Compound & Space group & Method & Result & experiment \\
\hline
Zn2Mo3O8 & P63mc & r2SCAN+U & shear modulus 75.2 GPa; elastic modulus 199 GPa; Poisson's ratio σ 0.33; calculated density 6.35 g/cm³; bulk modulus 187 GPa; universal anisotropy index (5G_V/G$_{R}$ + K$_{V}$/K$_{R}$ − 6) 0.73 & - \\
MgWO$_{3}$(TeO$_{3}$) & R3 & r2SCAN+rVV10 & shear modulus 32.9 GPa; elastic modulus 80.1 GPa; Poisson's ratio σ 0.22; calculated density 5.76 g/cm³; bulk modulus 43.2 GPa; universal anisotropy index (5G_V/G$_{R}$ + K$_{V}$/K$_{R}$ − 6) 1.6 & - \\
ordered Mg$_{0.5}$Zn$_{0.5}$Te$_{0.5}$S$_{0.5}$ & R3m & r2SCAN+rVV10 & shear modulus 22 GPa; elastic modulus 57 GPa & - \\
Co2Nb9S6 & P-62m & DFT (r2SCAN) & shear modulus 57.8 GPa; elastic modulus 150 GPa; Poisson's ratio σ 0.30; calculated density 6.14 g/cm³; bulk modulus 122 GPa; universal anisotropy index (5G_V/G$_{R}$ + K$_{V}$/K$_{R}$ − 6) 0.15 & - \\
V$_{8}$ReGe & P2/m & DFT (PBEsol) & shear modulus 62 GPa; elastic modulus 169 GPa & - \\
C6H13O3P & P21/m & r2SCAN+rVV10 & shear modulus 6.4 GPa; elastic modulus 16.7 GPa; Poisson's ratio σ 0.30; calculated density 1.45 g/cm³; bulk modulus 13.4 GPa; universal anisotropy index (5G_V/G$_{R}$ + K$_{V}$/K$_{R}$ − 6) 1.7 & - \\
red ZnP$_{2}$ & - & r2SCAN+rVV10 & shear modulus 47 GPa; elastic modulus 118 GPa & shear modulus = 39.3 GPa (single crystal, ultrasonic velocities) \\
Cs2AsOF5 & I4mm & DFT (r2SCAN) & shear modulus 6.4 GPa; elastic modulus 17.3 GPa; Poisson's ratio σ 0.34; calculated density 4.08 g/cm³; bulk modulus 18.2 GPa; universal anisotropy index (5G_V/G$_{R}$ + K$_{V}$/K$_{R}$ − 6) 0.03 & - \\
CaZn2TeO6 & R3 & DFT (r2SCAN) & shear modulus 56.0 GPa; elastic modulus 148 GPa; Poisson's ratio σ 0.32; calculated density 5.55 g/cm³; bulk modulus 135 GPa; universal anisotropy index (5G_V/G$_{R}$ + K$_{V}$/K$_{R}$ − 6) 0.65 & - \\
ordered In$_{1.5}$Ga$_{0.5}$O$_{3}$ & Ia$\bar{3}$ & DFT (r2SCAN) & shear modulus 71.9 GPa; elastic modulus 190 GPa; Poisson's ratio σ 0.32; calculated density 6.91 g/cm³; bulk modulus 177 GPa; universal anisotropy index (5G_V/G$_{R}$ + K$_{V}$/K$_{R}$ − 6) 0.00 & - \\
Mn2TiAl & Fm-3m & DFT (r2SCAN) & shear modulus 66 GPa & - \\
BaCeO$_{3}$ & Pnma & r2SCAN+U & shear modulus 51 GPa; elastic modulus 133 GPa & - \\
ThHfNb$_{2}$C$_{4}$ & P2/m & DFT (r2SCAN) & shear modulus 155 GPa; elastic modulus 383 GPa & - \\
Y$_{8}$PdGa$_{2}$ & C2/m & DFT (r2SCAN) & shear modulus 23.5 GPa; elastic modulus 61.6 GPa; Poisson's ratio σ 0.31; calculated density 5.31 g/cm³; bulk modulus 54.4 GPa; universal anisotropy index (5G_V/G$_{R}$ + K$_{V}$/K$_{R}$ − 6) 1.6 & - \\
Nb$_{12}$Sn$_{3}$Sb & Pmmm & DFT (r2SCAN) & shear modulus 46 GPa; elastic modulus 126 GPa & - \\
VW$_{3}$P$_{8}$ & Cm & DFT (r2SCAN) & shear modulus 127 GPa; elastic modulus 310 GPa; Poisson's ratio σ 0.22; calculated density 8.13 g/cm³; bulk modulus 183 GPa; universal anisotropy index (5G_V/G$_{R}$ + K$_{V}$/K$_{R}$ − 6) 0.27 & - \\
Co$_{10}$GaB$_{3}$ & Fm$\bar{3}$m & DFT (r2SCAN) & shear modulus 83 GPa; elastic modulus 222 GPa & - \\
MnRh$_{5}$Zn$_{6}$ & Immm & DFT (r2SCAN) & shear modulus 75.4 GPa; elastic modulus 198 GPa; Poisson's ratio σ 0.31; calculated density 9.89 g/cm³; bulk modulus 175 GPa; universal anisotropy index (5G_V/G$_{R}$ + K$_{V}$/K$_{R}$ − 6) 1.2 & - \\
Y$_{2}$AgBiO$_{6}$ & R3 & DFT (r2SCAN) & shear modulus 39.4 GPa; elastic modulus 104 GPa; Poisson's ratio σ 0.33; calculated density 6.63 g/cm³; bulk modulus 92.8 GPa; universal anisotropy index (5G_V/G$_{R}$ + K$_{V}$/K$_{R}$ − 6) 0.34 & - \\
Na$_{2}$Te$_{2}$O$_{7}$ & Imma & DFT (r2SCAN) & shear modulus 81 GPa; elastic modulus 196 GPa & - \\
Hf$_{4}$InC$_{2}$P & P$\bar{6}$m2 & DFT (r2SCAN) & shear modulus 109 GPa; elastic modulus 266 GPa; Poisson's ratio σ 0.22; calculated density 11.2 g/cm³; bulk modulus 157 GPa; universal anisotropy index (5G_V/G$_{R}$ + K$_{V}$/K$_{R}$ − 6) 0.01 & - \\
C$_{8}$H$_{12}$FeK$_{2}$N$_{12}$ & R$\bar{3}$ & r2SCAN+rVV10 & shear modulus 6.8 GPa; elastic modulus 18.5 GPa; Poisson's ratio σ 0.35; calculated density 1.65 g/cm³; bulk modulus 20.2 GPa; universal anisotropy index (5G_V/G$_{R}$ + K$_{V}$/K$_{R}$ − 6) 0.76 & - \\
Rb$_{2}$NaIrBr$_{6}$ & P$\bar{3}$m1 & r2SCAN+rVV10 & shear modulus 5.3 GPa; elastic modulus 13.9 GPa; Poisson's ratio σ 0.31; calculated density 4.57 g/cm³; bulk modulus 11.4 GPa; universal anisotropy index (5G_V/G$_{R}$ + K$_{V}$/K$_{R}$ − 6) 8.1 & - \\
K$_{2}$CeMnO$_{4}$ & P2/m & r2SCAN+U & shear modulus 39.5 GPa; elastic modulus 102 GPa; Poisson's ratio σ 0.30; calculated density 4.51 g/cm³; bulk modulus 82.9 GPa; universal anisotropy index (5G_V/G$_{R}$ + K$_{V}$/K$_{R}$ − 6) 0.29 & - \\